Formula; Space group; System; Functional; Computed E_gap [eV]; experiment
2H-MoSeS; P63mc; -; HSE06; 1.43; MoSeS (P3m1): optical gap = 1.68 eV (film, 1 layer, photoluminescence)
rock-salt CaS; -; pressurized to 2 GPa; HSE06@PBE; 3.42; CaS (Fm-3m) at ambient pressure: band gap = 4.43 eV